With DFT-r2SCAN, we obtain for tetragonal AlB₄N₅ [I4̄m2] (pressure: 5 GPa) a volume of 6.6 Å³ per atom. Calculations on ScTi2Ru3 [Cmmm] with DFT-r2SCAN yield a volume of 15.0 Å³ per atom. Calculations on cubic Na₂LaRuO₆ [Fm3̄m] with DFT-r2SCAN yield a volume of 14.9 Å³ per atom. With r2SCAN+rVV10, we obtain for tetragonal Ca₂SnGe₂ [P4/mbm] a volume of 24.2 Å³ per atom. With DFT-HSE06, we obtain for tetragonal Cd₄ZnSeTe₄ [I4̄m2] a volume of 32.7 Å³ per atom. Calculations on Cu4Ge2TeSSe4 [Cm] (1 + 1 superlattice) with N12 yield a volume of 21.6 Å³ per atom. With r2SCAN+U, we obtain for ScNpO3 [Pnma] a volume of 13.0 Å³ per atom. With DFT-r2SCAN, we obtain for tetragonal Ru₂Ga [I4/mmm] a volume of 13.8 Å³ per atom. Calculations on tetragonal La₅AgSe₈ [I4̄] with r2SCAN+rVV10 yield a volume of 26.2 Å³ per atom. Calculations on orthorhombic Sr₂Sc₂O₅ [Cmce] with DFT-HSE06 yield a volume of 12.7 Å³ per atom. With DFT-r2SCAN, we obtain for monoclinic SrNiUS₄ [P2₁/m] a volume of 21.1 Å³ per atom. Calculations on cubic Nb₂WMo [F4̄3m] with SCAN yield a volume of 16.6 Å³ per atom. Calculations on cubic W₃CoGa₂C [Fd3̄m] with DFT-PBEsol yield a volume of 12.6 Å³ per atom. With SevenNet-l3i5 (machine-learned potential), we obtain for monoclinic Ti₂Pd₃ [C2/m] a volume of 15.5 Å³ per atom. In experiments on Ti2Pd3 (Cmcm), the volume is 15.33 Å³/atom (diffraction). Calculations on Hf3N [R-3c] with SevenNet-l3i5 (machine-learned potential) yield a volume of 17.4 Å³ per atom. With r2SCAN+U, we obtain for Na2FeF6 [I4/mmm] a volume of 12.4 Å³ per atom.